compound; space group; case; experiment; theory; remark; V/N [Å³/atom]
tetragonal gallium monoarsenide (GaAs); P4_2/mnm, tetragonal; +1.2% equibiaxial strain in (001); unstrained GaAs (F-43m): volume = 22.59 Å³/atom (diffraction); Tersoff (force field); -; 24.2
rhombohedral intermetallic Pd3Zn2Al2; R-3m, rhombohedral; -; -; r²SCAN; -; 15.2
CoNi2Pt6; P-1; -; -; r²SCAN; -; 14.0
trigonal sodium scandium sulfide (NaScS2); P-3m1, trigonal; -; -; r²SCAN; -; 20.3
rhombohedral intermetallic Ti2V3Mo; R-3m, rhombohedral; -; -; SevenNet-0 (machine-learned potential); doubtful: it relaxed to a cell whose proportions differ from the given one's by over 8%; 15.4
rhombohedral strontium nickel germanide (SrNiGe2); R-3m, rhombohedral; -; -; BEEF-vdW; -; 21.0
monoclinic Mo2WCo3AlGe2; Pm, monoclinic; -; -; GGA-PBEsol; -; 13.1
orthorhombic cesium yttrium mercury selenide (CsYHgSe3); Cmcm, orthorhombic; -; volume = 30.65 Å³/atom (153 K, diffraction); r²SCAN; -; 31.9
rock-salt calcium monosulfide; -; -; volume = 23.03 Å³/atom (diffraction); r²SCAN; -; 23.2
hexagonal titanium phosphide (Ti2P); P-62m, hexagonal; -; -; LDA; -; 14.0
tetragonal intermetallic Zr4Ag; I4/mmm, tetragonal; -; -; GGA-PBEsol; -; 21.1
orthorhombic intermetallic Tm2Ru2Sn; Fdd2, orthorhombic; -; -; r²SCAN; -; 20.4
Ca2MoO5; C2; -0.75% biaxial strain in the (001) plane; -; HSE; -; 15.0
cubic Laves phase EuPt2; -; -; volume = 18.59 Å³/atom (diffraction); GGA-PBEsol; -; 18.7
trigonal Nb3MoSe2Te6; P3m1, trigonal; -; -; rev-vdW-DF2; -; 25.0
BaTa4O6; P4/mmm; -; -; r²SCAN; -; 13.0
monoclinic Na2SrCoV2O8; P2_1/c, monoclinic; -; volume = 12.87 Å³/atom (293 K, diffraction); r2SCAN+U; -; 12.7
monoclinic intermetallic Fe2Pd8In; C2/m, monoclinic; -; -; r²SCAN; -; 15.0
monoclinic magnesium dimolybdate (MgMo2O7); P2_1/c, monoclinic; -; volume = 15.68 Å³/atom (diffraction); r²SCAN; -; 15.8
PdGa5Al3O14; P1; -; -; r²SCAN; -; 9.5
monoclinic sodium hafnium tin selenide (Na2Hf2SnSe6); C2/m, monoclinic; -; -; r2SCAN+rVV10; -; 25.5
tetragonal tantalum nitride (Ta4N5); I4/m, tetragonal; -2% equibiaxial strain in (100); -; r²SCAN; -; 10.9
Sc6O; P-31m; -; -; TPSS; -; 20.6
monoclinic strontium manganese tungsten oxide (Sr2MnWO6); P2_1/c, monoclinic; -; volume = 12.92 Å³/atom (diffraction); r2SCAN+U; -; 13.0